Calculated properties

- Y2ScPd in No. 123: r²SCAN volume per atom 26 Å^3/atom
- CeIr2 in No. 227: RPBE volume per atom 19 Å^3/atom
- Ag3POTe3 in No. 8: r²SCAN volume per atom 27 Å^3/atom
- B4NP2As in No. 25, at 3 GPa: DFT-LDA volume per atom 13 Å^3/atom
- AuAl in No. 62: PET-OMat-S (machine-learned potential) volume per atom 18 Å^3/atom
- CuBC4N4 in No. 215: r²SCAN volume per atom 16 Å^3/atom
- LaPt2In2 in No. 11: r²SCAN volume per atom 22 Å^3/atom
- CuAs2O4 in No. 135: optB86b-vdW volume per atom 15 Å^3/atom [expt.: volume = 14.65 Å³/atom (diffraction)]